DFT results

Q: What does HSE06 give for Ba2BiFeO6 (Fm-3m)?
A: The computed bandgap is 1.12 eV.

Q: What does HSEsol give for pyrite-type GeN2?
A: The computed bandgap is 3.62 eV.

Q: What does HSE06 give for Cl9Cs3Mn2Na (P-3m1)?
A: The computed bandgap is 0.00 eV.

Q: What does HSE06 give for Ti2N (P-3m1)?
A: The computed bandgap is 0.00 eV.

Task: estimate the LDA result for wurtzite CdTe (P63mc) (+3% biaxial strain parallel to (11-20)).
Answer: computed bandgap 0.30 eV
Measurements on CdTe (P63mc) find a band gap of 1.47 eV (film, UV-Vis absorption).

Q: What does r2SCAN give for the (11-20) In2Ni6SbSn surface (P-6m2) (film thickness 4.1 Å)?
A: The computed bandgap is 0.00 eV.

Task: estimate the HSE06 result for GeSi3Ti2 (Cm).
Answer: computed bandgap 0.00 eV

Task: estimate the HISS result for the (101) B2CoCr2 surface (P4/mbm) (film thickness 7.8 Å) (remark: doubtful).
Answer: computed bandgap 0.26 eV